crystal	symmetry	system	theory	remark	result	lab value
monoclinic Al2Ag2Te3Se	C2	bands: r2scan, direction: fastest, kelvin: 300, field: 100, length: 50	Monte Carlo on r²SCAN's valleys	-	peak drift velocity v_p of electrons 1.60 10⁷ cm/s; E-field to attain 90% of max. electron velocity 17 kV/cm; field E_peak of maximum electron drift velocity 23 kV/cm; (v_peak − v_d(2E_peak))/v_peak for electrons 28 %; electron v_d (100 kV/cm) 0.74 10⁷ cm/s; ensemble-averaged electron energy at a field strength of 100 kV/cm 0.613 eV	-
tetragonal intermetallic Mo2Rh3Zn	P4/mmm	-	r2SCAN	-	average Bader volume of Mo 13.3 Å3; average Bader volume of Rh 15.7 Å3; average Bader volume of Zn 10.9 Å3	-
monoclinic Cu(NH3)5F2·NH3	P2_1	-	r²SCAN+rVV10	-	G-modulus 8.1 GPa; Young's modulus of elasticity 22.0 GPa; Poisson ratio 0.35; calculated density 1.71 g/cm^3; bulk modulus under hydrostatic loading 24.7 GPa; universal anisotropic index 2.0	-
triclinic WMnSiS6	P1	-	r²SCAN+rVV10	-	volume 18.3 Å³/atom	-
rhombohedral lithium cerium hafnium selenide Li3Ce3HfSe8	R-3m	-	r²SCAN+rVV10	-	nearest-neighbour bond length d(Hf–Se) 2.70 Å; nearest-neighbour bond length d(Li–Se) 2.82 Å; nearest-neighbour bond length d(Ce–Se) 2.93 Å	-
Fr5O6At	C2/m	-	r²SCAN+rVV10	-	formation energy per atom -1.21 eV per atom	-
rhombohedral intermetallic Ca4Cu3Ag3Ga2	R-3m	2/2 superlattice	r²SCAN+SOC	doubtful: it includes the strain energy of another functional's geometry	formation energy per atom -0.25 eV per atom	-
skutterudite Co4KSb12	-	-	r²SCAN+rVV10	-	formation energy per atom -0.19 eV per atom	-
monoclinic Sc6C2OS3	C2/m	-	r2SCAN	-	C46 10.0 GPa	-
orthorhombic Cd2SeTe	Pmn2_1	(110) face, 8.0-Å-thick slab	BLYP	-	conduction band minimum below the vacuum level 4.17 eV	-
monoclinic barium bismuth gallium oxide BaBi2Ga2O7	C2	for T = 600 K	r2SCAN	-	median free path of the heat carriers 7.5 nm; v_median of heat-carrying phonons 1.7 km/s; κ-weighted median phonon relaxation time 4.2 ps	-
tetragonal CuAg2SbSe4	I-42m	-	r²SCAN+rVV10	-	electric field gradient V_zz at Sb 0.71 ×10²¹ V/m²; η of the EFG at Sb 0.00; magnitude of the Sb quadrupole coupling constant 9.32 MHz; maximum antimony nuclear quadrupole resonance (NQR) frequency 2.80 MHz; electric field gradient V_zz at Se 38.4 ×10²¹ V/m²; η of the EFG at Se 0.25	-
tetragonal Cu2AgPS4	I-42m	Sr_Ag center	r²SCAN with HSE06 band edges	-	FWHM at 300 K of the luminescence from hole capture by a centre of charge -1 0.31 eV	-
orthorhombic Mg2Ca2SiGe	Pmn2_1	-	HSE06	-	volume 23.0 Å³/atom	-
TaIrAu	Imm2	-	r2SCAN	-	magnitude of the Ta quadrupole coupling constant 211 MHz; maximum tantalum nuclear quadrupole resonance (NQR) frequency 40.6 MHz	-
PbHf0.25Ge0.75O3/NaSbO3 heterostructure on SrGeO3(001)	-	-	a dielectric-dependent hybrid + SOC	this method failed a lab check: barrier for electrons	conduction band offset (NaSbO3 relative to PbHf0.25Ge0.75O3) -1.01 eV	-
MnTi3Sb2(PO4)6	P1	-	r²SCAN+U	-	average Bader charge of Mn 1.60 e; average Bader charge of Ti 2.29 e; average Bader charge of Sb 2.09 e; average Bader charge of P 3.89 e; average Bader charge of O -1.50 e	-
tetragonal intermetallic RhPt2Ag	P4/mmm	-	r2SCAN	-	DOS at the Fermi level 0.78 per eV per atom	-
orthorhombic thallium tantalum oxide Tl3TaO4	Imm2	-	r2SCAN	-	magnetization M 0.00 Bohr magnetons per atom	-
monoclinic CCl3F3Ge	C2/m	cell parameters taken from CCl3F3Si	HSE06+BSE	-	binding energy of the lowest zero-momentum exciton 2.543 eV; energy of the first bright exciton 4.033 eV; n(589 nm) with excitonic effects 1.702	-
orthorhombic Li2NiMnP2O8	Pmc2_1	-	r²SCAN+U	-	volume 10.3 Å³/atom	-
tetragonal germanium diselenide	I-42d	C_Ge center, 1/10 substitution	optB88-vdW	-	computed widest band gap in the vicinity of the Fermi level 1.721 eV; computed energy separation between the highest filled and lowest empty states 1.721 eV	undoped GeSe2 (P21/c): band gap = 2.74 eV (at an unstated temperature)
Zn8S5Se3	R3m	-	BEEF-vdW	-	computed widest band gap in the vicinity of the Fermi level 1.522 eV; computed energy separation between the highest filled and lowest empty states 1.522 eV	-
FeCo2Sb	I4/mmm	-	PBEsol	-	lowest optical-branch frequency at the BZ center (negative for an imaginary mode) 138.8 1/cm	-
tetragonal Zn2TeSe	I-42d	-	r²SCAN+rVV10 with HSE06 band edges	-	p-type pinning level above the valence band edge -0.48 eV; n-type pinning energy below the conduction band minimum 0.21 eV	-
C2/c SrAl4O7(100) on P4/nmm AgLaOS(001)	-	-	r²SCAN+rVV10	-	shortest interatomic distance across the interface 2.22 Å	-
Cd6BeS3Te4	R3m	at 8 GPa	HSE06	-	computed band-gap energy 1.00 eV	-
r-boron monosulfide	R-3m	F_S center	r²SCAN+rVV10 with HSE06 band edges	-	ZPL (e⁻ capture at q = +1) 1.95 eV; lattice reorganization energy λ (e⁻ capture, initial q = +1) 0.21 eV; average phonon energy for electron capture in charge state +1 60 meV; Huang–Rhys factor (lower bound) for electron capture in the +1 charge state 3.5; classical ΔE_b for nonradiative electron capture at charge +1 3.70 eV; emission maximum assuming radiative electron capture by a center of charge +1 1.75 eV	-
orthorhombic potassium trisulfide	Cmc2_1	-	r²SCAN+rVV10 and r²SCAN	-	most intense Raman peak 462 1/cm; percentage contribution of the strongest mode to the total integrated Raman intensity 35; Raman efficiency (strongest line) 1800 ×10⁻⁹ per cm per sr; summed Raman efficiency ΣS_i (all peaks) 5100 ×10⁻⁹ per cm per sr; mean optical dielectric constant 3.87	-
monoclinic silver cadmium aluminum selenide AgCdAlSe3	Cm	-	r2SCAN	-	formation energy per atom -0.72 eV per atom	-
Cr6Pt	R-3	-	r2SCAN	-	volume 13.8 Å³/atom	-
Na3Np3HfS8	R-3m	-	r2SCAN	-	net magnetization 0.38 T	-